Computed values

Within revPBE+D3, Ba3Bi2TeO9 (P-3c1) is found to have a mean atomic volume of 16.6 Å^3/atom. In experiments on it, the volume is 16.41 Å³/atom (diffraction). Co2NiGa (P4/mmm) was studied in MS-B86bl, where its mean atomic volume equals 11.4 Å^3/atom. AgCuCo2F8 (Cmmm) was studied in r2SCAN+U, where its mean atomic volume equals 12.3 Å^3/atom. Within r2SCAN+rVV10, Ba2ZnScSe5 (Cmc2_1) is found to have a mean atomic volume of 27.5 Å^3/atom. SrCaAs2O7 (P-1) was studied in r2SCAN, where its mean atomic volume equals 14.0 Å^3/atom. HgSnS (Cmcm) (at 1 gigapascals) was studied in rev-vdW-DF2, where its mean atomic volume equals 25.7 Å^3/atom. WPdPt (Cmcm) (+1.2% (100) biaxial strain) was studied in PBEsol, where its mean atomic volume equals 15.0 Å^3/atom. Within SevenNet-l3i5 (machine-learned potential), Si5CGe4 (R3m) (-1% uniaxial strain along [0001]) is found to have a mean atomic volume of 19.5 Å^3/atom. Within r2SCAN+rVV10, Tl5YCl8 (C2) is found to have a mean atomic volume of 29.4 Å^3/atom. Within r2SCAN+rVV10, Rb3NaU3S8 (R-3m) is found to have a mean atomic volume of 28.9 Å^3/atom. Within MACE-MPA-0 (machine-learned potential), Cu2GaAlTe4 (I-4) is found to have a mean atomic volume of 28.3 Å^3/atom. Within r2SCAN, La3AlTe6 (Cmc2_1) is found to have a mean atomic volume of 36.5 Å^3/atom. Within PBEsol, Mn5Os (Amm2) is found to have a mean atomic volume of 11.0 Å^3/atom. Sr3Co2RuO9 (P1) was studied in r2SCAN+U, where its mean atomic volume equals 11.9 Å^3/atom. Within r2SCAN, La4Ni2Ru (I-42d) is found to have a mean atomic volume of 25.2 Å^3/atom. hexagonal close-packed Pb was studied in r2SCAN, where its mean atomic volume equals 30.9 Å^3/atom. As measured, it has a volume of 29.31 Å³/atom (diffraction).